Calculated properties

trigonal Sc6RuTe2 [P31m, trigonal], iodine incorporated on the tellurium sublattice, 1-in-6 replacement
functional: DFT (PBEsol)
substitutional energy: 0.99 eV

monoclinic BaHfGe2O7 [C2, monoclinic]
functional: DFT (r2SCAN)
remark: signs depend on the cell's orientation
r32: -2.05 pm/V
r43: -2.01 pm/V
r41: 1.26 pm/V
r12: -0.84 pm/V
r52: 0.69 pm/V
r61: 0.43 pm/V

orthorhombic C10H4F2O2S [Pnma, orthorhombic]
functional: r²SCAN+rVV10
E(VB) − E(VB−1): 0.00 eV

α-aluminum orthoarsenate
functional: DFT (r2SCAN)
effective mass of holes in the a–b plane: 18 m_0
effective mass of holes in the c direction: 4.7 m_0

monoclinic CuZn2F6 [P21/c, monoclinic]
functional: DFT (r2SCAN)
conduction-band density-of-states effective mass: 21 m_0
effective density of states for electrons at T = 300 K: 2.5e+21 cm⁻³
gap to the next-higher conduction band in the same spin channel: 0.00 eV
separation between E_c↑ and E_c↓: 1.83 eV
hole density-of-states effective mass: 26 m_0
hole effective density of states (Nv) at 300 K: 3.4e+21 cm⁻³

orthorhombic BaCd2O3 [Pmmn, orthorhombic]
functional: r²SCAN+rVV10
compression modulus: 106 GPa

In4B3P7 [Imm2]
functional: PBEsol+D3
theoretical smallest direct gap: 0.361 eV

monoclinic hafnium triselenide (HfSe3) [P21/m, monoclinic]
functional: r²SCAN+rVV10
electron effective mass m* (in-plane): 0.27 m_0
conduction-band density-of-states effective mass: 2.0 m_0
effective density of states for electrons at T = 300 K: 7.1e+19 cm⁻³
ΔE to next CB: 0.18 eV
m_h*: 0.71 m_0
in-plane effective mass of holes: 0.51 m_0
expt.: hole mass = 0.27 m_e (along b, nano-ARPES)

monoclinic BaGeS2 [P21/c, monoclinic], temp. 300 K
functional: r²SCAN+rVV10
grain-interior phonon thermal conductivity parallel to a at 100 nm grain size: 1.0 W/m-K
lattice thermal conductivity κ_L of an individual 100 nm crystallite along the b axis: 0.50 W/m-K
phonon thermal conductivity in the c direction inside one 100 nm grain: 1.1 W/m-K

hexagonal niobium(IV) sulfide (NbS2) [P63/mmc, hexagonal], constrained to the NbSe2 lattice
functional: r²SCAN-L
average DOS within approximately ±0.4 eV of the Fermi level: 0.668 states/eV per atom

Fdd2 Sr3As4(010) on F-43m GaAs(110)
functional: r²SCAN+rVV10 with HSE06 band edges
valence band discontinuity ΔE_v (positive if higher in Sr3As4): 0.00968 eV
conduction band discontinuity ΔE_c (positive if higher in Sr3As4): -0.166 eV

tetragonal antimony trichloride difluoride (SbCl3F2) [I-4, tetragonal]
functional: r²SCAN+rVV10
B/G: 2.14
P-wave velocity V_P: 2.41 km s⁻¹
transverse wave speed c_T: 1.29 km s⁻¹
Debye sound velocity v_D: 1.44 km s⁻¹
θ_Debye: 149 K
minimum lattice thermal conductivity: 0.34 W/m-K